First-principles data

With PBEsol+DMFT, we obtain for Ru5Ir4 (I4/mmm) an electronic heat capacity coefficient of 21.609 mJ/(mol K²).

Calculations on Ba2Mg4In3Ga (P-4m2) with DFT (r2SCAN) yield an energy above hull (E_hull) of 67 meV atom⁻¹, an E_coh of 2.44 eV atom⁻¹, a DOS at EF of 0.57 per eV per atom, an unrenormalised electronic heat capacity coefficient of 13.4 mJ/(mol K²) and a volumetric mass density of 4.49 g/cm^3.

Calculations on Sc5CoNi4 (P4/mmm) with DFT (r2SCAN) yield an energy above hull (E_hull) of 5 meV atom⁻¹, an E_coh of 4.78 eV atom⁻¹, a DOS at EF of 0.62 per eV per atom, an unrenormalised electronic heat capacity coefficient of 14.5 mJ/(mol K²) and a volumetric mass density of 5.52 g/cm^3.

With DFT (r2SCAN), we obtain for Nb3Co8Pt (P3m1) an energy above hull (E_hull) of 8 meV atom⁻¹, an E_coh of 5.39 eV atom⁻¹, a DOS at EF of 0.95 per eV per atom, an unrenormalised electronic heat capacity coefficient of 27.0 mJ/(mol K²), a volumetric mass density of 10.25 g/cm^3 and a SOC-corrected formation energy of -0.152 eV atom⁻¹.

With PBEsol+DMFT, we obtain for Co3Ni (P-6m2) (at a pressure of 4 GPa) an electronic heat capacity coefficient of 51.36 mJ/(mol K²).

With DFT (r2SCAN), we obtain for Y2MgSn2 (P4/mbm) an energy above hull (E_hull) of 15 meV atom⁻¹, an E_coh of 4.03 eV atom⁻¹, a DOS at EF of 0.30 per eV per atom, an unrenormalised electronic heat capacity coefficient of 3.55 mJ/(mol K²), a volumetric mass density of 5.52 g/cm^3 and a SOC-corrected formation energy of -0.736 eV atom⁻¹.

With DFT (r2SCAN), we obtain for MgAu2Al2 (Pmmn) an energy above hull (E_hull) of 40 meV atom⁻¹, an E_coh of 3.64 eV atom⁻¹, a DOS at EF of 0.27 per eV per atom, an unrenormalised electronic heat capacity coefficient of 3.15 mJ/(mol K²), a volumetric mass density of 8.71 g/cm^3 and a SOC-corrected formation energy of -0.522 eV atom⁻¹.

Calculations on Ga4As3P (P-43m) with DFT (r2SCAN) yield a 300 K volume of 22.24 Å3/atom, a theoretical density at a temperature of 300 K of 4.99 g/cm^3, a static bulk modulus B0 of 76 GPa, a 0 K bulk modulus of 75 GPa, a 300 K bulk modulus of 74 GPa and an isobaric heat capacity at room temperature of 184.0 J/(mol K).

Calculations on InS9 (R-3) with r2SCAN, harmonic, at constant volume yield a harmonic vibrational heat capacity at 298 K calculated with r2SCAN of 222 J/(mol K).

Calculations on AlB2-type NbB2 (P6/mmm) with PBEsol+DMFT yield an electronic heat capacity coefficient of 2.709 mJ/(mol K²). Experimentally, it has a Sommerfeld coefficient of 2.361 mJ/(mol K²).

With a learned potential, harmonic, at constant volume, without any electrons' part, on a structure that the potential relaxed and DFT didn't, we obtain for Zr11Al7 (P-31m) a constant-volume heat capacity CV at 298 K (MLIP, harmonic approximation) of 414 J/(mol K).

With PBEsol+DMFT at 600 K with a fixed double counting, we obtain for VPd2 (Immm) (double counting: fixed, bands: pbesol, kelvin: 600) a percentage of magnetic-ion-derived states at the poorer edge of the DMFT gap Eg, reported as 0 if Eg is zero or set by a wide band of 0.00 % and an electronic heat capacity coefficient by DMFT of 9 mJ/(mol K²).

With PBEsol+DMFT, we obtain for TiOsIrIn (F-43m) an electronic heat capacity coefficient of 0.552 mJ/(mol K²).

Calculations on TiSnS2Se2 (Cm) with PBEsol+DMFT yield an electronic heat capacity coefficient of 3.588 mJ/(mol K²).

With r2SCAN+rVV10, we obtain for amorphous Si-Ca-O-N (cation ratio Si:Ca = 83:17, N/(N+O) = 0.05) (remark: a learned potential made the glass) a phonon entropy Sph (T = 300 K) of 1.79 k_B per atom and a phonon zero-point energy of 99.2 meV atom⁻¹.

With DFT-PBEsol, we obtain for TiSi2-type RuAl2 (at a pressure of 4 GPa) a lowest optical phonon frequency at Γ (imaginary shown as negative) of 139.1 1/cm, a linear CTE α_avg (300 K) of 7.219 ppm/K, a heat-capacity-weighted average of the mode Grüneisen parameters at room temperature of 1.624, an isobaric heat capacity at room temperature of 64.29 J/(mol K) and a S at 298.15 K of 63.12 J/(mol K). Experiment gives RuAl2 (orthorhombic TiSi2 type, Fddd) at ambient pressure a heat capacity of 62.01 J/(mol K) (ceramic, 300 K, laser flash).